Ba(IO3)2·H2O in C2/c / r²SCAN / ρ 4.66 g/cm³ [experimental value: density = 4.657 g/cm³]
In2Ga13SbO24 in P1 / r²SCANh / computed band-gap energy (incl. SOC) 2.15 eV / ρ 6.11 g/cm³ / E_compound − E_competing phases 62 meV/atom
La8PbGe5 in I-4 / r²SCAN / B_0 50 GPa
orthorhombic LaYO3(110) on tetragonal BaCu2O2(100) / r²SCAN+rVV10 / work of interfacial separation 1.24 J m⁻² / minimum atom–atom distance between film and substrate 1.99 Å / interface dipole Δ -0.499 eV
LiMgF3 in R3c / r²SCAN / 2p orbital population per F atom (occupied states) 5.8 / DOS-weighted average of E − E_VBM over occupied F 2p states -1.21 eV
HfZr2NiAu2Al3 in Amm2 / r²SCAN / ε_2 at 3 eV excluding the intraband (Drude) term 14 / ε_2 at 5 eV excluding the intraband (Drude) term 8.5
SrCe2Se2F4 in I4/mmm / r²SCAN / electron effective mass in the ab plane 4.0 m₀ / m_e* along c 38 m₀
Ba2Ta6O15(TeO3)2 in C2/m, (2 0 -1) slab, terminated by a half-occupied layer of O over O / r²SCAN / surface energy σ 0.88 J m⁻²
ZrCu in Pnma / r²SCAN / hyperbolic window width 0.00 eV / mean imaginary part of the interband dielectric function from 800 to 2500 nm 41
C4H18B10N2 in C2/c / r²SCAN+rVV10 / cell volume per atom 8.5 Å³ per atom [experimental value: volume = 8.90 Å³/atom (95 K, diffraction)]
Sr5AgIn4 in P4/mmm / r²SCAN / nearest-neighbour Sr–Ag distance 3.44 Å / nearest-neighbour Sr–In distance 3.49 Å
NaTcH2Cl8 in C2/m / r²SCAN / average on-site plus induced spin moment μ_s per Tc 2 Bohr magnetons